r²SCAN run on Ba₃O₇Ru₂ (I4/mmm), neutral oxygen vacancy defect finished: M_tot(with vacancy) − M_tot(pristine) = 1.28 Bohr magnetons
r2SCAN+rVV10 shifted to the HSE06 gap run on Rb4AuHCl2 (P2/m) finished: threshold energy for direct absorption of 1 per micrometer = 3.63 eV, computed onset–gap separation (E_onset − E_gap) = 0.15 eV, threshold energy for direct absorption of 10 per micrometer = 4.18 eV, coefficient of direct absorption for 589 nm light = 0.00 per μm, ideal solar cell efficiency for a 0.5 μm thick absorber with direct absorption only = 0.8 %
r²SCAN run on CoFeZr₂ (P4/mmm) finished: minimum zirconium–cobalt bond distance d_min = 2.77 Å, minimum zirconium–iron bond distance d_min = 2.77 Å
HSE06 with spin–orbit coupling run on Ag₂TiF₆ (silver hexafluorotitanate) (P4₂/mnm), electron carriers (remark: The electrons are so heavy that they may hop rather than move in bands, which the calculation assumes) finished: Seebeck coefficient α for a doping density of 1e+18/cm³ at 600 K = -789 μV K⁻¹, Seebeck coefficient α for a doping density of 1e+19/cm³ at 600 K = -591 μV K⁻¹, Seebeck coefficient α for a doping density of 1e+20/cm³ at 600 K = -393 μV K⁻¹, Seebeck coefficient α for a doping density of 1e+21/cm³ at 600 K = -200 μV K⁻¹
GGA-PBEsol run on Mo₄Nb₃Ta₃W₄ (Amm2), Amm2 order with 67% unlike pairs (remark: without LO-TO splitting) finished: highest-frequency Γ mode without LO–TO splitting = 263 cm^-1
r²SCAN run on Hf₄Sc₃ (P6₃/m) finished: mean Sc Bader volume = 15.7 Å^3, mean Hf Bader volume = 28.7 Å^3
r²SCAN run on Sc₀.₇₃₃Ca₀.₂₆₇Si (Cmcm), configurationally random alloy finished: E_f = -0.73 eV/atom
r2SCAN+rVV10 shifted to the HSE06 gap run on Cs6O2BrCl (R3) finished: long-wavelength limit of the optical refractive index n∞ = 1.74, high-frequency dielectric constant = 3.01, n(589 nm) = 1.79, long-wavelength refractive-index anisotropy = 0.018, optical anisotropy Δn (589 nm) = 0.006, threshold energy for direct absorption of 1 per micrometer = 3.13 eV
r²SCAN run on Ir₂Mg₂Sn (Immm) finished: CIELAB lightness L* = 74, CIE 1976 a* coordinate = 3, CIE b* = 5, C*ab = 6
r²SCAN run on CuPtSbS2 (Cmc21) finished: shear modulus = 44.8 GPa, elastic modulus (E) = 118 GPa, lateral contraction ratio ν = 0.31, density ρ = 7.71 g cm⁻³, B = 105 GPa, universal anisotropy index A^U = 0.37
r2SCAN with HSE06 band edges run on AlN(10-10) with a La₃Sn₇ overlayer (remark: this method failed its lab check) finished: ΦBn = 2.61 eV, ΦBp = 3.00 eV
r²SCAN run on Ga₄O₈Ti (C2/m) finished: C11 = 206 GPa, C12 = 134 GPa, C13 = 119 GPa, C22 = 390 GPa, C23 = 101 GPa, C33 = 320 GPa
r²SCAN run on Na5Y4Si4O16F (I-4) finished: C16 = -6.9 GPa
HSE run on double perovskite strontium yttrium tantalate, (10-1) surface, O-terminated, with O and O beneath, from the bulk band edges finished: surface electron affinity = 1.40 eV
r²SCAN run on SrLaIr (P21/m) finished: principal EFG component Vzz at the Sr site = 4.82 ×10²¹ V/m², quadrupole asymmetry parameter for strontium = 0.02, Sr quadrupolar coupling constant CQ (absolute value) = 35.5 MHz, highest ν_NQR(Sr) = 5.92 MHz, principal EFG component Vzz at the La site = 3.67 ×10²¹ V/m²
r²SCAN run on RuTi₅ (P4/mmm) finished: E_f = -0.24 eV/atom
r2SCAN with spin–orbit coupling run on RbAuTe (Pmma) (remark: The undoped crystal's own electrons and holes change the coefficient by 10 μV/K or more up to 10¹⁸ per cm³ at 900 K, and the second set's often at heavier doping and lower temperature too. Those values hang on the gap, and on giving electrons and holes the same relaxation time. r2SCAN usually makes a gap too narrow. HSE06 gives these bands a gap of 1.40 eV) finished: intrinsic Seebeck coefficient at 600 K = -123 μV K⁻¹, intrinsic Seebeck coefficient at 900 K = -109 μV K⁻¹
GW (G0W0 from r2SCAN) run on orthorhombic antimony sesquioxide (Pccn) finished: computed min. direct gap = 3.84 eV, spectral weight of the quasiparticle peak at the VBM = 0.78, quasiparticle renormalization factor Z at the CBM = 0.82, computed band gap with SOC = 3.82 eV, computed lowest direct energy gap with spin–orbit effects = 3.82 eV [measured: optical gap 3.3 eV (orthorhombic), band gap 3.32 eV (powder, UV-Vis diffuse reflectance)]
r²SCAN run on O₁₆TaTl₂V₅ (Pm) finished: shear modulus = 13 GPa, elastic modulus (E) = 33 GPa
r²SCAN run on CuNi₇Pt (Fmm2) finished: Pt–neighbour distance averaged over the 12 closest atoms = 2.555 Å
r²SCAN run on DyGe₂Ni₂ (I4/mmm) finished: Ge quadrupolar coupling constant CQ (absolute value) = 36.2 MHz, highest ν_NQR(Ge) = 6.03 MHz
r2SCAN+rVV10 run on Br₈Na₆Zn (Fm-3m) finished: volume = 26.6 Å³/atom
r²SCAN run on Al₅O₈ (P6₃mc) finished: rms vibrational amplitude of aluminum in the c direction at 298 K = 0.066 Å, rms displacement of Al perpendicular to c at 298 K = 0.059 Å, rms vibrational amplitude of oxygen in the c direction at 298 K = 0.066 Å, rms displacement of O perpendicular to c at 298 K = 0.063 Å
r²SCAN run on AgBiTe₂ (silver bismuth ditelluride) (R-3m) finished: lattice parameter a = 4.408 Å, lattice constant c = 21.12 Å